Simulation summary

At the DFT-r2SCAN level, copper(I) selenide (Cu2Se) (No. 90) shows a V/N of 19.0 Å3/atom. Experimentally, Cu2Se (F-43m) has a volume of 16.60 Å³/atom (diffraction).
At the DFT-r2SCAN level, HfCrAl6 (P4/mmm) (remark: doubtful) shows an incompressibility of 108 GPa.
According to DFT-r2SCAN, ZrSi2O6 (No. 15) has a vibrational free energy at 50 K of 93 meV atom⁻¹, a vibrational free energy at 100 K of 92 meV atom⁻¹, a vibrational free energy at 200 K of 85 meV atom⁻¹, a vibrational free energy at 298 K of 73 meV atom⁻¹, a vibrational free energy at 600 K of 4 meV atom⁻¹ and a vibrational free energy at 1000 K of -138 meV atom⁻¹.
According to DFT-r2SCAN, Rh2InSn (No. 123) has an ε2^inter(0.5 eV) of 14, an ε2^inter(0.75 eV) of 20, an ε2^inter(1 eV) of 17, an ε2^inter(1.25 eV) of 14, an ε2^inter(1.5 eV) of 11 and an ε2^inter(2 eV) of 17.
According to r²SCAN+rVV10, R-3m MgAl2Se4(0001) on I41/amd TiO2(101) has an ideal work of separation (W_sep) of 0.24 J/m², a shortest nearest-neighbor distance across the interface of 3.03 Å and an interface dipole of -0.16 eV.
At the DFT-r2SCAN level, Ca2Pt3CuSb4 (P-4m2) shows an orbital-resolved DOS at EF for Ca 3d (eV⁻¹ per Ca atom) of 0.17, an orbital-resolved DOS at EF for Pt 5d (eV⁻¹ per Pt atom) of 0.24, an orbital-resolved DOS at EF for Cu 3d (eV⁻¹ per Cu atom) of 0.10, an orbital-resolved DOS at EF for Sb 5s (eV⁻¹ per Sb atom) of 0.044 and an orbital-resolved DOS at EF for Sb 5p (eV⁻¹ per Sb atom) of 0.34.
According to r²SCAN+rVV10, a film of cubic aluminum(111) on triclinic magnesium pyrovanadate (001), coincidence cell 2 (remark: this method failed a lab check: work of separation) has an ideal work of separation (W_sep) of 0.844 J/m².
According to DFT-r2SCAN, the (001) surface of EuPdGa3 (Cmcm) (ending in half a plane of Ga over EuPdGa) has an E_vac − EF of 3.87 eV.
At the DFT-r2SCAN level, Ca4SiP4 (No. 137) shows a P-site Vzz of 6.29 ×10²¹ V/m² and a P-site field-gradient asymmetry parameter of 0.52.
At the r²SCAN+U level, Bi2MnSnO6 (No. 146) shows a Pugh ratio (K/G) of 3.41, a speed of sound (longitudinal) of 3.88 km s⁻¹, a shear wave velocity of 1.78 km s⁻¹, an average elastic wave velocity vm of 2.01 km s⁻¹, a Debye temperature of 249 K and a minimal lattice thermal conductivity (k_min) of 0.72 W/(m·K).
According to DFT-r2SCAN, Ti4ZnBi (No. 65) has a mean net atomic charge of Ti from Bader analysis of 0.55 e, a mean net atomic charge of Zn from Bader analysis of -0.92 e and a mean net atomic charge of Bi from Bader analysis of -1.29 e.
According to DFT-PBEsol, Pd3Rh (No. 221) (in the Pd3Ag lattice) has a lowest optical phonon frequency at Γ (imaginary shown as negative) of 147.9 cm-1, an electron-phonon coupling parameter of 0.377 and an electronic MFP λe (T = 300 K) of 5.646 nm.
At the DFT-r2SCAN level, TiSn(PO4)2 (No. 11) (calculated at 600 K) shows a median mean free path of heat carriers of 5.5 nm, a median group velocity of heat-carrying phonons of 2.4 km s⁻¹ and a median relaxation time of heat-carrying phonons of 2.0 ps.
At the DFT-r2SCAN level, Ti6Al2N (No. 164) shows a free-carrier plasma frequency of 1.95 eV, a root-mean-square Fermi velocity of 2.59 ×10⁵ m/s, a ρ·λ of 34.9 ×10⁻¹⁶ Ω m², a smallest principal plasma frequency of 1.58 eV, a largest principal plasma frequency of 2.54 eV and a ρ × λ (best axis) of 21.9 ×10⁻¹⁶ Ω m².
At the DFT-r2SCAN level, silver tin diselenide (AgSnSe2) (No. 123) shows an unscreened Drude plasma energy of 5.09 eV, a smallest principal Drude plasma energy ħω_p of 4.56 eV, a lowest plasmon energy ħω_pl of 1.89 eV, a transparency bandwidth above the plasmon resonance of 0.00 eV, an opaque-surface solar absorptance α_sol of 46 % and a luminous transmittance T_lum for a 10 nm thin film of 33 %.
At the DFT-r2SCAN level, AcCrOTe2 (No. 12) shows a magnetic moment per atom of 0.00 μ_B/atom.